[HSE] CoCuIn [I4mm], under an applied pressure of 4 GPa: average volume per atom = 14 Å^3/atom
[r²SCAN] Ti5Fe2AlC5 [P4/mmm]: shear modulus of elasticity = 145 GPa, E = 354 GPa
[r2SCAN+rVV10] C₂H₁₂BI₃N₂ [P2₁/m]: average volume per atom = 13 Å^3/atom; vs experiment: volume = 13.89 Å³/atom (93 K, diffraction)
[r2SCAN + SOC] C14 FeBe₂ [P6₃/mmc]: μ₀M_spin = 0.96 T; vs experiment: saturation moment per atom = 0.65 μB (magnetization)
[r²SCAN] wurtzite BP [P6₃mc]: upper limit of the phonon spectrum = 819 cm⁻¹, highest LO phonon frequency at Γ = 819 cm⁻¹, DOS-weighted average phonon frequency ωav = 550 cm⁻¹, ΘD from the first moment of the phonon DOS = 1055 K, largest gap in the phonon spectrum = 145 cm⁻¹, zero-point energy correction = 102.3 meV/atom; vs experiment: BP (F-43m): Debye temperature = 950 K (calorimetric, T→0 limit from published cryogenic heat capacities); BP (zincblende, F-43m): zone-centre LO phonon = 828.9 cm⁻¹ (298 K, Raman scattering)
[GGA-PBEsol] Ca₄NSbTe [Cmcm]: ΔHf = -1.3 eV/atom
[r²SCAN] film of HfGe on InP (110): specific interface energy γi = 0.66 J/m^2
[r2SCAN+rVV10] ZnAu2Br4 [I-42m]: Zn–Br nearest-neighbor distance = 2.42 Å, Au–Br nearest-neighbor distance = 2.66 Å